Formula  Space group  System  Functional  Result  lab value
NiAs-type MgSe  P63/mmc  -  DFT (r2SCAN)  softest optical mode frequency at q = 0 (negative if unstable) 126.0 cm^-1; mean linear expansion coefficient α at 300 K 16.11 ppm/K; linear thermal expansivity normal to the c-axis at 300 K 14.79 ppm/K; linear thermal expansion coefficient parallel to the c axis at 300 K 18.75 ppm/K; mode-averaged Grüneisen parameter at T = 300 K 1.704; isobaric heat capacity at 300 K 47.90 J/(mol K)  MgSe (rock salt, Fm-3m): heat capacity = 47.98 J/(mol K) (298 K)
CoSnSb  F-43m  -  PBEsol+DMFT  γ 5.031 mJ/(mol K²)  -
Au₅Si₂Bi₂  P1̄, #2  -  DFT (r2SCAN)  distance to the convex hull 92 meV per atom; cohesive energy of the solid 3.37 eV atom⁻¹; DOS(E_F) 0.30 per eV per atom; bare Sommerfeld coefficient 6.30 mJ/(mol K²); crystallographic density D_x 12.4 g/cc; ΔH_f (incl. SOC) 0.083 eV atom⁻¹  -
Ti2VSSe5  P3m1  +4.5% shear strain between [11-20] and [1-100]  PBEsol+DMFT  γ 27.216 mJ/(mol K²)  -
HfZr₂Ni₃PdAs₄  Pm, #6  -  DFT (r2SCAN)  distance to the convex hull 41 meV per atom; cohesive energy of the solid 5.14 eV atom⁻¹; DOS(E_F) 0.14 per eV per atom; bare Sommerfeld coefficient 3.5 mJ/(mol K²); crystallographic density D_x 8.56 g/cc; ΔH_f (incl. SOC) -0.841 eV atom⁻¹  -
YbCdSn  P6̄2m, #189  -  DFT (r2SCAN)  distance to the convex hull 0.0 meV per atom; cohesive energy of the solid 2.69 eV atom⁻¹; DOS(E_F) 0.17 per eV per atom; bare Sommerfeld coefficient 1.23 mJ/(mol K²); crystallographic density D_x 8.70 g/cc; ΔH_f (incl. SOC) -0.563 eV atom⁻¹  Sommerfeld coefficient = 27.99 mJ/(mol K²) (from 4 to 7 K, from the heat capacity, on single crystals)
PtNi₂Ag₃O₆  C2/m, #12  (010) surface, thickness t = 9.0 Å  PBEsol+DMFT  γ 29.78 mJ/(mol K²)  -
BaHgPuTe3  P21/m  -  r2SCAN+rVV10  distance to the convex hull 51 meV per atom; cohesive energy of the solid 3.64 eV atom⁻¹; DOS(E_F) 0.20 per eV per atom; bare Sommerfeld coefficient 2.88 mJ/(mol K²); crystallographic density D_x 7.94 g/cc; ΔH_f (incl. SOC) -1.262 eV atom⁻¹  -